First-principles data

LDA predicts that GaSrGeH in P3m1 has a volume per atom of 18.0 Å³/atom.
r²SCAN+rVV10 gives zirconium monobromide (ZrBr) in R-3m a volume per atom of 25.1 Å³/atom. When it is measured, the volume is 24.86 Å³/atom (diffraction).